Reported measurements

As measured, TaN (B35 type, P6/mmm, 6 atoms per cell) is found to have a volume of the unit cell of 68 Å³.
ZrC (cubic, Fm-3m, 8 atoms per cell) was studied experimentally, and its volume of the unit cell equals 104 Å³.
As measured, VO (fcc lattice, Fm-3m, 8 atoms per cell) is found to have a volume of the unit cell of 69 Å³.
As measured, AlSe2Cl4 (Pbam, 56 atoms per cell, diffraction) is found to have a volume of the unit cell of 1620 Å³.
ZnH8C2Br2N2 (Ima2, 120 atoms per cell, 293 K, diffraction) was studied experimentally, and its volume of the unit cell equals 1390 Å³.
As measured, Cu2S (β-chalcocite, P63/mmc, Z = 2, high-temperature phase, stable above 105 °C) is found to have a volume of the unit cell of 92 Å³.
MnBe2 (C14, P63/mmc, 12 atoms per cell) was studied experimentally, and its volume of the unit cell equals 108 Å³.
As measured, YB6 (Pm-3m, 7 atoms per cell, polycrystal) is found to have a volume of the unit cell of 69 Å³.